{"formula": "RbBO2", "sg": "R-3c", "xc": "r2SCAN", "mean Rb on-site force constant [N/m]": 45, "mean B on-site force constant [N/m]": 642, "mean O on-site force constant [N/m]": 374}
{"formula": "Au₂Si", "sg": "Fm-3m", "xc": "r2SCAN", "calculated band gap including spin-orbit coupling [eV]": 0.00}
{"formula": "AlMgLiH₆", "sg": "P321", "case": "at a temperature of 600 K", "xc": "r2SCAN", "phonon thermal conductivity [W/(m K)]": 4.9, "κL (isotopically pure) [W/(m K)]": 4.9, "polycrystalline lattice thermal conductivity (100 nm grain size) [W/(m K)]": 3.9, "thermal diffusivity of the lattice [mm²/s]": 1.5, "volumetric heat capacity at constant volume [MJ/(m³ K)]": 3.34, "heat-capacity-weighted anharmonic linewidth-to-frequency ratio in percent": 4.9}
{"formula": "RuCu₂O₅", "sg": "P1", "xc": "r2SCAN", "enthalpy of formation [eV atom⁻¹]": -0.80}
{"formula": "Cu₃Ca₂", "sg": "Immm", "xc": "WC", "average DOS within approximately ±0.2 eV of the Fermi level [states/eV per atom]": 0.496}
{"formula": "zincite (ZnO)", "case": "substitutional S on the O site neighboring substitutional Ag on the Zn site", "xc": "HSE06", "(3+/0) thermodynamic transition level above the valence band edge [eV]": 0.74, "(3+/0) thermodynamic transition level below the conduction band edge [eV]": 1.79, "acceptor ionization energy (0/−) [eV]": 1.57, "(0/−) thermodynamic transition level below the conduction band edge [eV]": 0.96}
{"formula": "Ba3SbO6", "sg": "R-3", "case": "Sn substituting for Sb, 1 in 4", "xc": "PBEsol", "average DOS within approximately ±0.4 eV of the Fermi level [states/eV per atom]": 0.879}
{"formula": "Na2Ca3B5O8(SO4)2(OH)2Cl", "sg": "C2/c", "case": "H vacancy, in the growth that favours it most", "xc": "r2SCAN with HSE06 band edges", "defect formation energy at mid-gap [eV]": 0.73}
{"formula": "CaTi2O4-type Al₂MgO₄", "experiment": "Al2MgO4 (spinel, Fd-3m): static permittivity 8.6 (at 1 MHz)", "xc": "r2SCAN", "static dielectric constant κ": 14.1}
{"formula": "4H-SiC", "case": "F in an interstitial position neighboring substitutional Ge on the Si site", "xc": "HSE06", "(+/−) thermodynamic transition level above the valence band edge [eV]": 0.87, "(+/−) thermodynamic transition level below the conduction band edge [eV]": 2.27}
{"formula": "Pd₅Fe₃", "sg": "P4/mmm", "xc": "r2SCAN", "volume scaling exponent of the magnetic moment": 0.29, "modulus of hydrostatic compression [GPa]": 176}
{"formula": "Ir₄Rh₃Fe", "sg": "C2/m", "xc": "r2SCAN", "Fermi-level density of states g(EF) in the presence of SOC [per eV per atom]": 0.99, "cohesive energy Ec including the spin-orbit interaction [eV atom⁻¹]": 5.80}
{"formula": "ScAgF₅", "sg": "Immm", "xc": "r2SCAN", "average QTAIM charge of Ag [e]": 1.35, "average QTAIM charge of Sc [e]": 2.27, "average QTAIM charge of F [e]": -0.72}
{"formula": "Fm-3m ScSe(100) on P4/nmm ThOS(001)", "xc": "r2SCAN+rVV10", "remark": "this method failed a lab check: work of separation", "work of separation [J/m²]": 1.50}
{"formula": "Be₂Ir", "sg": "Cmcm", "xc": "r2SCAN", "unscreened plasma energy of the conduction electrons [eV]": 5.89, "minimum principal-axis bare plasma energy ħω_p,min [eV]": 4.57, "energy of the lowest plasmon mode [eV]": 23.18, "solar energy absorption of an opaque layer [%]": 46, "light transmittance τv of a 10 nm layer [%]": 28, "width of the energy range where the principal components of Re ε differ in sign [eV]": 0.29}
{"formula": "TiLuSbO₆", "sg": "P312", "xc": "SevenNet-0 (machine-learned potential)", "bulk modulus [GPa]": 149}
{"formula": "GaNa₆F₁₂", "sg": "R-3", "xc": "r2SCAN", "magnetic moment [μ_B/atom]": 0.16}
{"formula": "BaB2ZrO6", "sg": "R-3", "xc": "r2SCANh", "calculated minimum vertical band gap [eV]": 5.833}
{"formula": "Sn₂AlGaSr₃", "sg": "Imm2", "case": "(001)-oriented surface, outermost layer Sr, subsurface Sn", "xc": "r2SCAN", "mean E_surf [J/m²]": 0.40, "isotropic part of the mean tensile surface stress [N/m]": 0.6}
{"formula": "SnFe₄Hf", "sg": "F-43m", "xc": "r2SCAN with spin–orbit coupling", "spin magnetization [T]": 1.26}
{"formula": "rhombohedral Bi₂Te₃", "sg": "R-3m", "case": "-1.2% [1-100] uniaxial strain", "experiment": "unstrained Bi2Te3 (rhombohedral, R-3m): highest zone-centre phonon 133 cm⁻¹ (300 K, Raman)", "xc": "HSE06+D3", "remark": "without LO-TO splitting", "ω_max(Γ) [cm^-1]": 150}
{"formula": "Cu₃AsS₄", "sg": "P-43m", "case": "-2% [110] uniaxial strain", "xc": "PET-OMat-S (machine-learned potential)", "lowest q = 0 optical phonon frequency ν_opt (minus sign if imaginary) [cm^-1]": 73.13}
{"formula": "Al₃Pt₄La", "sg": "R-3m", "xc": "optB88-vdW", "average DOS within approximately ±0.2 eV of the Fermi level [states/eV per atom]": 0.279}
{"formula": "(O2)Zn2F5", "sg": "Cmmm", "xc": "r2SCAN", "volume scaling exponent of the magnetic moment": -0.47, "modulus of hydrostatic compression [GPa]": 86.2}